| Formula | Space group | Case | experimental value | Theory | Result |
|---|---|---|---|---|---|
| LiGa2 | Fm-3m | - | - | PET-MAD-S 1.6 (machine-learned potential) | lowest optical-branch frequency at the BZ center (negative for an imaginary mode) 103.8 1/cm |
| orthorhombic Re2ErSiC | Cmcm, No. 63 | - | - | DFT-r2SCAN | V/N 15.3 Å³ per atom |
| beta-LaB5O9 | - | - | - | DFT-r2SCAN | magnetic moment 0.00 μ_B/atom |
| hexagonal diamond Si | P63/mmc, No. 194 | ε_biax = +3% in the (0001) plane | - | PET-OMAD-S (machine-learned potential) | energy difference ΔE with respect to the unstrained lattice 20.98 meV/atom; avg. in-plane stress (+ = tension) 5.491 GPa |
| rhombohedral KSbN2O8 | R-3, No. 148 | - | - | DFT-PBE | V/N 12.3 Å³ per atom |
| hexagonal NbC2 | P6/mmm, No. 191 | in the NbB2 lattice | - | DFT-r2SCAN | electronic density of states near the Fermi level (within about 0.2 eV) 0.494 states/eV per atom; average band velocity magnitude at E_F 7.785 10⁵ m/s; unscreened plasma energy averaged over polarisation directions 9.894 eV; ħω_p,ab 9.983 eV; Drude plasma energy ħω_p along the c axis 9.715 eV; orientation-averaged ρλ product 4.358 10⁻¹⁶ Ω m² |
| Na3Tl2Te | P-3m1 | - | - | DFT-PBE | V/N 30.4 Å³ per atom |
| rhombohedral ThH2Br2 | R-3m, No. 166 | - | - | PBEsol's harmonic phonons | zero-point renormalization of the band gap at fixed lattice -256 meV; ΔE_g(300 K) at fixed lattice parameters -428 meV |
| hexagonal YTe | P63/mmc, No. 194 | - | YTe (Fm-3m): volume = 28.30 Å³/atom (diffraction) | DFT-PBE | V/N 29.7 Å³ per atom |
| magnesite (MgCO3) | R-3c, No. 167 | under 3 GPa | MgCO3 (R-3c) at ambient pressure: thermal conductivity = 7.32 W/(m K) (polycrystal, 99% dense, 308 K, steady state); MgCO3 (magnesite, R-3c) at ambient pressure: thermal conductivity = 5.84 W/(m K) (293 K), thermal conductivity = 5.83 W/(m K) (polycrystal, 298 K) | DFT-PBEsol | lowest optical-branch frequency at the BZ center (negative for an imaginary mode) 223.0 1/cm; direction-averaged lattice contribution to the thermal conductivity at 300 K 18.27 W m⁻¹ K⁻¹; κ_ph(300 K) perpendicular to the c axis 18.24 W m⁻¹ K⁻¹; κ_L,c(300 K) 18.33 W m⁻¹ K⁻¹; average lattice thermal conductivity of the isotopically pure crystal at 300 K 18.64 W m⁻¹ K⁻¹ |
| tetragonal Bi2Yb2Li5As | I4mm, No. 107 | - | - | r2SCAN+rVV10 | density ρ 6.96 g/cm³; formation energy ΔE_cp relative to the most competing phases 43 meV/atom; total DOS at the Fermi energy 0.08 per eV per atom |
| B2 RuV | Pm-3m, No. 221 | - | band gap = 0 eV (CsCl type, a metal, no gap) | DFT-r2SCAN | calculated electronic band gap 0.00 eV |
| trigonal Zn2SrSb2 | P-3m1, No. 164 | ε_biax = +3% in the (0001) plane | - | PET-OMAD-S (machine-learned potential) | energy difference ΔE with respect to the unstrained lattice 11.86 meV/atom; avg. in-plane stress (+ = tension) 2.225 GPa |
| hexagonal NiLaSb | P63/mmc, No. 194 | - | - | DFT-r2SCAN | magnetic moment 0.00 μ_B/atom |
| tetragonal HgSe | P4, No. 75 | - | HgSe (F-43m): volume = 27.98 Å³/atom (diffraction) | DFT-r2SCAN | V/N 43.4 Å³ per atom |
| trigonal Hf2NCl2 | P-3m1, No. 164 | wavelength: 633, thickness: 10 | - | PBEsol, from the optical spectrum | intraband plasma frequency 4.51 eV |
| cubic LuCs3F6 | Fm-3m, No. 225 | - | - | DFT-HSE06 | calculated electronic band gap 7.58 eV |
| Ta3NiB4H | Pmmm | - | - | DFT-r2SCAN | density ρ 12.70 g/cm³; formation energy ΔE_cp relative to the most competing phases 68 meV/atom; atomisation energy per atom 6.80 eV atom⁻¹; total DOS at the Fermi energy 0.31 per eV per atom |
| Na2TiO3 | C2/c | - | - | HSE06, of the electrons alone, at long wavelengths | refractive index anisotropy (Δn) 0.208; index of refraction 1.712 |
| PbLa2MnO6 | Fm-3m | - | - | r2SCAN+U | density ρ 7.56 g/cm³; total DOS at the Fermi energy 0.14 per eV per atom |
| monoclinic Ag2SeO3 | Cm, No. 8 | - | - | DFT-r2SCAN | conduction-band density of states effective mass 3.08 m0; electron effective mass in the lightest direction 1.46 m0; effective electron mass m_n* in the direction of largest mass 4.14 m0; energy of the next band above the CBM at the same k-point, relative to the CBM 2.36 eV; m*_DOS of holes (r2SCAN) 3.30 m0; lowest hole effective mass in any crystal direction 1.18 m0 |
| Ta3HfC4 | I4/mmm | - | - | DFT-PBEsol | calculated electronic band gap 0.00 eV |
| TlCuHgI4 | I-4 | - | - | r2SCAN with spin-orbit coupling | single-axis share of the spin texture at the conduction band minimum in r²SCAN 50 %; r2SCAN spin splitting at the conduction band minimum 6 meV; r²SCAN VB-edge uniaxial spin fraction 50 %; r2SCAN spin splitting at the valence band maximum 55 meV; spin-orbit split-off energy Δ_SO (r2SCAN) 0.250 eV |
| monoclinic NbSnCl7 | Cm, No. 8 | - | - | an independent-particle absorption spectrum (r2SCAN+rVV10, shifted to HSE06's gap) | Δn at 589 nm 3.353; index of refraction at 589 nm 3.71; calculated absorption onset relative to the band gap 0.03 eV |
| trigonal RhPt2 (0001) surface | P-3m1, No. 164 | 6.8 Å slab | - | DFT-PBEsol | electronic density of states near the Fermi level (within about 0.2 eV) 2.182 states/eV per atom |
| orthorhombic Pt4Ru4Sb | Pmma, No. 51 | - | - | DFT-r2SCAN | incompressibility 233 GPa |
| CaPt5 | P6/mmm | - | - | DFT-PBEsol | ρλ along the c-axis 8.640 10⁻¹⁶ Ω m² |
| Cr2PN3 | Cmc21 | - | - | DFT-r2SCAN | maximum on-site magnetic moment 2.85 Bohr magnetons; magnetic polarization J 0.00 T; energetic preference for ferromagnetism over the lowest-lying alternative ordering -386 meV per magnetic atom |
| orthorhombic PbTlHgY | Pmmm, No. 47 | - | - | PBEsol, at 300 K with vibrations | PBEsol volume at 300 K including vibrational effects 25.59 Å³ per atom |
| tetragonal ZnLu2O2I4 | P-4m2, No. 115 | - | - | DFT-r2SCAN | formation energy -2.15 eV atom⁻¹ |
| cubic Co (001) surface | Fm-3m, No. 225 | 8.7 Å slab | Co (Fm-3m): mean surface energy = 2.282 J/m² (high temperature, near melting point) | MACE-MPA-0 (machine-learned potential) | surface energy 2.63 J m⁻² |
| orthorhombic BaCs2I4 | Pbam, No. 55 | spin polarisation off | BaCs2I4 (phase not stated): density = 4.5 g/cm³ (Eu-doped) | DFT-PBE | density ρ 3.72 g/cm³; atomisation energy per atom 2.91 eV atom⁻¹ |